{"compound": "AgAl3", "space_group": "P-6m2", "method": "PBE", "density of states within about 0.2 eV of the Fermi level [states/eV per atom]": 0.326, "mean Fermi velocity [10⁵ m/s]": 10.35}
{"compound": "Na3Tl3Pb2F10", "space_group": "C2/m", "method": "r2SCAN", "density [g/cm³]": 7.21, "energy above competing phases [meV/atom]": 44, "cohesive energy [eV/atom]": 3.75}
{"compound": "AlBe2LiTe4", "space_group": "I-42m", "method": "r²SCAN+rVV10", "net moment [μB per atom]": 0.0}
{"compound": "TbAl3(BO3)4 (terbium aluminum borate)", "space_group": "R32", "method": "PBE", "density [g/cm³]": 4.25, "energy above competing phases [meV/atom]": 0}
{"compound": "Cu5O2Cl6", "space_group": "P-1", "method": "r²SCAN+rVV10", "energy of formation [eV per atom]": -0.7}
{"compound": "BiAcO2Se", "space_group": "Cm", "method": "r2SCAN", "theoretical band gap [eV]": 2.2}
{"compound": "cubic barium fluoride", "method": "PBEsol", "hole mass (harmonic mean over directions) [m_e]": 3.431, "shear modulus (Hill average) [GPa]": 25.92, "Young's modulus (Hill average) [GPa]": 68.33, "elastic constant C11 [GPa]": 96.61, "elastic constant C12 [GPa]": 45.50, "measured": "shear modulus = 25.1 GPa (frankdicksonite, 298 K), Young's modulus = 65.8 GPa, C11 = 91.99 GPa (single crystal, 298 K), C12 = 41 GPa (frankdicksonite, single crystal, 298 K)"}
{"compound": "UAsTe", "space_group": "I4/mmm", "method": "PBE", "largest atomic moment [μB]": 2.02, "magnetisation [T]": 0.00, "size of the spin polarisation at Fermi level [%]": 0.0, "lead of parallel spins over the best other order [meV per magnetic atom]": -8, "measured": "ordered moment = 1.59 μB (for U, 4.2 K, neutron powder diffraction), saturation moment per atom = 0.43 μB (magnetization)"}
{"compound": "Heusler GaPd2Li", "method": "r²SCAN, from the optical spectrum", "plasma energy of the free electrons [eV]": 6.98}
{"compound": "HgCr2Se4", "space_group": "Imma", "method": "r2SCAN", "density [g/cm³]": 6.49, "energy above competing phases [meV/atom]": 65, "cohesive energy [eV/atom]": 3.14, "states at Fermi level [per eV per atom]": 0.17}
{"compound": "PaO2F", "space_group": "Cmcm", "method": "r²SCAN+rVV10", "density [g/cm³]": 7.97, "energy above competing phases [meV/atom]": 59, "cohesive energy [eV/atom]": 7.22}
{"compound": "chalcopyrite Ga0.5Al0.5As", "method": "PET-OMAD-S (machine-learned potential)", "elastic constant C44 [GPa]": 48.45, "Poisson's ratio (Hill average)": 0.263, "Vickers hardness (empirical estimate) [GPa]": 5.559, "longitudinal speed of sound in a polycrystal [km/s]": 5.052, "transverse speed of sound in a polycrystal [km/s]": 2.866, "elastic Debye temperature [K]": 334.4}
{"compound": "Li5PrO4", "space_group": "I-4", "system": "permittivity: PBEsol", "method": "an optimally tuned hybrid with PBEsol's permittivity", "remark": "4f levels left out", "theoretical band gap [eV]": 5.0}
{"compound": "NaSn2Sb2", "space_group": "R-3m", "method": "PBEsol with the coupling to phonons", "Sommerfeld coefficient γ [mJ/(mol K²)]": 13.28}
{"compound": "RbBF4 (rubidium tetrafluoroborate)", "space_group": "I-4", "method": "r2SCAN", "energy above competing phases [meV/atom]": 28}
{"compound": "CrCuRb2F6", "space_group": "Fm-3m", "method": "r²SCAN+U", "density [g/cm³]": 4.66}
{"compound": "2H-SiC", "space_group": "P63mc", "system": "-1.2% uniaxial strain along [0001]", "method": "revPBE", "energy relative to the unstrained cell [meV/atom]": 2.523, "uniaxial stress, positive in tension [GPa]": -6.246}
{"compound": "K2FeO3", "space_group": "Pbcn", "method": "r²SCAN+U", "theoretical least direct gap [eV]": 1.13}
{"compound": "PdNa2Br6", "space_group": "P-31m", "method": "rev-vdW-DF2", "volume [Å³ per atom]": 28}
{"compound": "ordered Sc0.5Ga0.5N", "space_group": "R-3m", "method": "PBEsol", "mean electron mass [electron masses]": 0.49}
{"compound": "CuNa3F4", "space_group": "P-3m1", "method": "r2SCAN", "energy of formation [eV per atom]": -2.5}
{"compound": "CdRb2ICl3", "space_group": "Immm", "method": "PBE+D3(BJ)", "hole mass (harmonic mean over directions) [m_e]": 0.643}
{"compound": "Co2Ba2As2Cl", "space_group": "I4/mmm", "method": "r²SCAN+rVV10", "remark": "the magnetic order is undecided", "net moment [μB per atom]": 0.0}
{"compound": "CsCl-type CdAg", "system": "uniaxially strained by +2.4% along [111], zero transverse strain", "method": "PBEsol", "resistivity times mean free path, ρλ (in the basal plane) [10⁻¹⁶ Ω m²]": 9.030, "resistivity times mean free path, ρλ (along c) [10⁻¹⁶ Ω m²]": 8.771, "energy relative to the unstrained cell [meV/atom]": 4.553, "uniaxial stress, positive in tension [GPa]": 2.972}
{"compound": "AlCu2Mo", "space_group": "F-43m", "method": "LDA", "net moment [μB per atom]": 0.0}
{"compound": "VSSe", "system": "two-dimensional (2D) nanosheet, bilayer, 180° twist, Se on top of V", "method": "LDA", "density of states within about 0.2 eV of the Fermi level [states/eV per atom]": 0.837, "largest spin moment on one atom [μB]": 0.000}
{"compound": "Pd3TlSe5", "space_group": "P31m", "method": "r2SCAN", "density [g/cm³]": 7.84, "energy above competing phases [meV/atom]": 82, "cohesive energy [eV/atom]": 3.33, "states at Fermi level [per eV per atom]": 0.46}
{"compound": "LiKSe", "space_group": "P4/nmm", "system": "(110) in-plane biaxial strain of +0.75%", "method": "HSE06", "theoretical smallest direct gap [eV]": 3.629}
{"compound": "TaGa3", "space_group": "I4/mmm", "method": "r2SCAN", "volume [Å³ per atom]": 16, "measured": "volume = 16.05 Å³/atom (diffraction)"}
{"compound": "LiAlSi", "space_group": "F-43m", "method": "PBEsol", "shear modulus (Hill average) [GPa]": 54.59, "Young's modulus (Hill average) [GPa]": 128.2, "elastic constant C11 [GPa]": 129.2, "elastic constant C12 [GPa]": 33.92, "elastic constant C44 [GPa]": 59.77, "Poisson's ratio (Hill average)": 0.175}
{"compound": "AgCdCO3F", "space_group": "P-6c2", "method": "r2SCAN", "energy of formation [eV per atom]": -1.4}
{"compound": "ordered Ge0.25Si0.75", "space_group": "P3m1", "system": "(0001) in-plane biaxial strain of -1%", "method": "GFN1-xTB (tight binding)", "volume [Å³ per atom]": 22}